Calculated properties

K3Ag2MnCl9 [P-3m1] was studied in r2SCAN+U+rVV10, where its largest sphere-integrated spin magnetic moment equals 4.16 μB. Within DFT-r2SCAN, AgZn2WO6 [P1, triclinic] is found to have an EFG Vzz (Ag) of -3.07 ×10²¹ V/m², a (Vxx − Vyy)/Vzz at the Ag site of 0.25, an EFG Vzz (W) of -38.8 ×10²¹ V/m² and a (Vxx − Vyy)/Vzz at the W site of 0.03. Within DFT-HSE06, δ′-NbN [P63/mmc] (remark: without LO-TO splitting) is found to have an ω_max(Γ) of 693 1/cm. SrCa6Ni2 [Immm] was studied in DFT-r2SCAN, where its volume equals 34 Å³ per atom. Within DFT-r2SCAN, La2Zn [I4/mmm] is found to have an average QTAIM atomic volume of La of 31.0 Å^3 and an average QTAIM atomic volume of Zn of 29.0 Å^3. Within DFT-r2SCAN, HfCoBC [P4/nmm, tetragonal] is found to have a Fermi-level DOS including spin-orbit effects of 0.24 per eV per atom and a binding energy per atom relative to free atoms (SOC included) of 6.74 eV atom⁻¹. Within SG4, the (100) facet of SrZn2AlSi [I4mm, tetragonal] (8.5 Å thick film) is found to have a density of states within about 0.2 eV of the Fermi energy of 0.433 states/eV per atom. Y3Fe5O12 [Ia-3d] was studied in HSE06+D3, where its formation energy per atom equals -2.6 eV atom⁻¹. When it is measured, the formation enthalpy is -4980 kJ/mol (cubic garnet, powder, 298 K, oxide melt drop solution calorimetry). Al_i migration in ordered In0.5Al0.5Sb [P-4m2, tetragonal] (ion charge: 3, path: the easiest) was studied in r2SCAN+rVV10 on a learned potential's paths, where its diffusion barrier equals 0.73 eV. Within r2SCAN+rVV10 with HSE06 band edges, a Li dopant on a Cd site in Cd2ZnSe2S [Cmc21, orthorhombic] (in the growth environment that most promotes this defect) (remark: further charges may be stable) is found to have a defect formation energy at mid-gap of 0.18 eV. Ag6NiF12 [R-3, rhombohedral] was studied in r2SCAN+U, where its relative change in magnetic moment per unit volumetric strain, (dM/M)/(dV/V) equals 0.11 and its bulk modulus −V(∂P/∂V) equals 68.8 GPa. Within r2SCAN + SOC, C10H14GeN6O4 [C2/c, monoclinic] is found to have a valence-band spin splitting Δv of 0.00 meV, a spin-splitting parameter α of the valence band of 0.00 eV Å, a SOC-induced conduction-band spin splitting of 0.00 meV and a SOC-induced spin-splitting parameter α (conduction band) of 0.00 eV Å.